First-principles data

Within r2SCAN+rVV10, Au2BaTe2 (space group Pnma, orthorhombic) is found to have a formation energy relative to the convex hull of 52 meV per atom, a cohesive energy of 3.80 eV per atom, a ρ of 9.06 g/cc and an E_form (SOC) of -0.812 eV per atom. GaIn4Ba (space group Cmcm, orthorhombic) was studied in r2SCAN meta-GGA, where its bare plasma frequency ω_pl equals 4.58 eV, its RMS Fermi velocity equals 7.07 ×10⁵ m/s, its product of resistivity and mean free path equals 18.1 ×10⁻¹⁶ Ω m², its smallest principal plasma frequency equals 4.14 eV, its plasma frequency along the direction where it is highest equals 4.88 eV and its resistivity–mean free path product along the best axis equals 16.9 ×10⁻¹⁶ Ω m². Bi2InZr6 (space group P-62m, hexagonal) was studied in r2SCAN meta-GGA, where its position of the reflectivity dip equals 520 nm and its dip reflectivity R_dip equals 40 %. Ga4In2Sb5P (space group Cm, monoclinic) was studied in DFT-LDA (remark: doubtful: it includes the strain energy of another functional's geometry), where its excess enthalpy over a mechanical mixture of Cmc21 InGa2P3 and Cmc21 InGa2Sb3 equals 27.98 meV per atom. La3Rh6Sb2 (space group Im-3m) was studied in r2SCAN meta-GGA, where its number of electrons outside the atoms per formula unit equals 0.05. Cu3SrO4 (space group Pm-3n, cubic) was studied in r2SCAN+U, where its formation enthalpy equals -1.33 eV per atom. Au2MgLu (space group Fm-3m, cubic) was studied in r2SCAN meta-GGA, where its average volume per atom equals 19.6 Å³/atom. V4MgCu3O14 (space group P1, triclinic) was studied in r2SCAN+U+rVV10, where its incompressibility equals 65 GPa. Within r2SCAN+U, scaled to measurement, MgAlO(PO4) (space group P21/c) is found to have a Mn²⁺ emission energy (r2SCAN+U) of 1.81 eV. V_O in monoclinic CaGe2O5 (atomic position 4e: 0, 0.07, 0.25) was studied in DD-RSH-CAM (remark: further charges may be stable), where its charge-state transition level (2+/0) referenced to the VBM equals 4.49 eV, its charge-state transition level (2+/0) under the CBM equals 1.88 eV, its charge-state transition level (0/2-) referenced to the VBM equals 5.36 eV and its charge-state transition level (0/2-) under the CBM equals 1.00 eV. AuPd6Te (space group Fm-3m, cubic) was studied in r2SCAN meta-GGA, where its electronic density of states at the Fermi level N(E_F) equals 0.84 per eV per atom. Within HSE06 hybrid DFT, K2Ca2PoO6 (space group C2/m) is found to have a calculated lowest direct bandgap of 3.45 eV, a calculated E_gap with SO coupling of 3.25 eV and a calculated minimum vertical band gap in the presence of SOC of 3.48 eV. Mg4IrPtSn2 (space group P-6m2) was studied in r2SCAN meta-GGA, where its formation enthalpy equals -0.54 eV per atom. Within r2SCAN+rVV10, Ho4Sb3 (space group I-43d, cubic) is found to have an average partial charge on holmium by Bader partitioning of 1.39 e and an average partial charge on antimony by Bader partitioning of -1.86 e. C4H4ILiO5 (space group P21/c, monoclinic) was studied in r2SCAN+rVV10, where its shear modulus G equals 6.6 GPa, its modulus of elasticity in tension equals 17.7 GPa, its ν equals 0.34, its ρ equals 2.44 g/cc, its bulk modulus equals 16.6 GPa and its universal elastic anisotropy index equals 9.3. C4H8Br2CdN8 (space group P21/c, monoclinic) was studied in r2SCAN+rVV10, where its ∂E_g/∂p equals 7.8 meV/GPa, its calculated derivative of the band gap with respect to ln V equals -0.13 eV, its calculated change in the smallest direct energy gap per unit volumetric strain equals -0.13 eV and its bulk modulus equals 17.1 GPa. Within r2SCAN meta-GGA, Mo4HfSc (space group F-43m, cubic) (at a pressure of 5 GPa) is found to have a lowest zone-center optical phonon frequency (negative if imaginary) of 144.5 cm^-1. Gd3CuSnS7 (space group P63) was studied in r2SCAN meta-GGA, where its √⟨u_c²⟩ of S at 298 K equals 0.103 angstrom and its square root of the mean-square displacement (MSD) of S along an axis normal to c at 298 K equals 0.094 angstrom. H6O2ICl (space group R3m, rhombohedral) was studied in r2SCAN+D3(BJ), where its formation enthalpy equals -0.86 eV per atom. Within r2SCAN meta-GGA, Zn5Pt6Sc (space group Cmmm, orthorhombic) is found to have an unscreened Drude plasma frequency ħω_p of 5.67 eV, a minimum unscreened ħω_p over polarizations of 4.53 eV, an energy of the lowest-lying plasmon of 12.66 eV, a negative of the ratio of the real to the imaginary part of the permittivity at 633 nm of 0.00, an α_s (opaque sample) of 39 % and a T_vis of a 10 nm film of 25 %. BaBi2US6 (space group R-3) was studied in HSE06 hybrid DFT, where its calculated lowest direct bandgap equals 2.51 eV. La4C2N5 (space group C2/m, monoclinic) was studied in r2SCAN meta-GGA, where its C44 equals 57.5 GPa, its C55 equals 89.9 GPa, its C66 equals 60.8 GPa, its C15 equals 10.7 GPa, its C25 equals -11.9 GPa and its C35 equals 3.1 GPa. Within r2SCAN meta-GGA, Ir6MoTi (space group P4/mmm, tetragonal) is found to have an electronic density of states at the Fermi level N(E_F) of 0.32 per eV per atom. Within DSH, cotunnite (PbCl2) (space group Pnma) (+2.25% shear strain between [010] and [100]) is found to have a calculated minimum vertical band gap of 5.800 eV. In experiments on PbCl2 (Pnma), the band gap is 4.86 eV (probably a direct gap, at an unstated temperature, from optical spectra, on microcrystals embedded in NaCl).